At the PBEsol+DMFT at 600 K with no U on the anions level, Ba2CoInO5 (space group #74) (double counting: following, kelvin: 600) shows a DMFT magnetic-ion character of the band-edge states (lesser of the two edge values, 0 if there is no gap or a broad band defines it) of 71 %.
At the r2SCAN level, Ni3InC (space group Pm-3m) (no spin) shows a bulk modulus of 206 GPa.
According to r2SCAN, AlOF (space group #14) has a crystal density of 3.28 g/cm^3, an energy relative to competing phases of 53 meV atom⁻¹ and an energy of cohesion of 5.94 eV/atom.
According to r2SCAN+D4, averaged at 300 K, HgCd2Cl6 (space group #2) has an average effective mass of holes of 3.12 m_e.
At the PBE level, Tb2SnS5 (space group Pbam) (remark: 4f moments left out) shows a net spin moment of 0.00 μB/atom.
According to r2SCAN+U, Li2CrF6 (space group P21/c) has a crystal density of 3.25 g/cm^3 and an energy relative to competing phases of -51 meV atom⁻¹.
According to r2SCAN+rVV10 with independent particles and HSE06's gap, Na4ZnPCl3 (space group P-3m1) has an IPA optical dielectric constant of 4.02, a spread of the absorption onset energy E_onset between polarisations of 1.17 eV, a theoretical maximum solar cell efficiency for a film 500 nm thick of 12.7 % and an optical absorption coefficient α at 589 nm of 0.00 per μm.
According to r2SCAN, Heusler Ru2MnSi has a volume of 12.7 Å^3/atom.
According to GW (G0W0 from PBEsol), zinc blende CdTe (under biaxial strain of -1.5% in the (110) plane) has a computed bandgap of 1.30 eV. Experiment gives unstrained CdTe (zinc blende, F-43m) a band gap of 1.47 eV (298 K).
According to r2SCAN, CoO2 (space group #205) has a bulk modulus of 298 GPa.
According to PBEsol, CsCl-type ScCu has a computed bandgap of 0.00 eV. In experiments on it, the band gap is 0 eV (CsCl type, a metal, no gap).
At the r2SCAN+rVV10 level, LaMnAsO (space group Cmcm) shows a crystal density of 6.40 g/cm^3, an energy relative to competing phases of 371 meV atom⁻¹, an energy of cohesion of 5.25 eV/atom and a DOS at EF of 0.09 per eV per atom.
According to r2SCAN, rock salt NbC (space group #225) has a density of states within about 0.4 eV of the Fermi energy of 0.352 states/eV per atom, a free-carrier plasma energy averaged over all directions of 7.670 eV and a direction-averaged ρλ of 7.146 10⁻¹⁶ Ω m².
At the PBE level, Eu2Os3B5 (space group #5) shows a net spin moment of 0.00 μB/atom.
According to r2SCAN+U, Rb5Ni2Au3O10 (space group #1) has a volume of 21.9 Å^3/atom.
According to HSE06, Y2ScInN4 (space group I-4m2) (+3% biaxial strain in the (001) plane) has a computed bandgap of 1.75 eV.
At the r2SCAN level, YRh2Si2 (space group I4/mmm) shows a density of states within about 0.2 eV of the Fermi energy of 0.411 states/eV per atom.
At the PBEsol level, AlIn3P4 (space group #215) shows a longitudinal acoustic velocity (polycrystalline average) of 5.264 km s⁻¹, a shear sound speed (polycrystalline) of 2.867 km s⁻¹ and a ΘD (elastic) of 330.0 K.
According to r2SCAN, CuSiO3 (space group #62) has a crystal density of 4.51 g/cm^3, an energy relative to competing phases of 109 meV atom⁻¹ and an energy of cohesion of 5.43 eV/atom.
At the r2SCAN level, ZrPd2Be (space group #225) shows a ΔEf of -0.49 eV/atom.
At the r2SCAN level, delafossite AgFeO2 (space group #166) shows a computed bandgap of 0.93 eV. In the lab, it shows an optical gap of 1.82 eV (3-layer polytype, powder, diffuse reflectance).
At the r2SCAN level, MgPtSn (space group F-43m) (species: O2) shows an exothermicity of the O2 uptake reaction of 9.93 eV per molecule and a relative mass taken up as O2 in the first step of 4.7 %.
According to r2SCAN+U, rutile MnF2 (space group #136) has a crystal density of 3.89 g/cm^3 and an energy relative to competing phases of -288 meV atom⁻¹. When it is measured, the density is 3980 kg/m³ (tetragonal, 298 K).
At the r2SCAN+rVV10 level, CuFeI4 (space group #121) shows a ΔEf of -0.29 eV/atom.